In the gas phase, tantalum has an electron affinity of 0.33 eV as a free atom. What is the electron affinity of tungsten? It is 0.82 eV. The electron affinity of the rhenium atom is 0.060 eV. The measured electron affinity of osmium is 1.08 eV. The element iridium has an electron affinity of 1.56 eV. The element platinum has an electron affinity of 2.13 eV.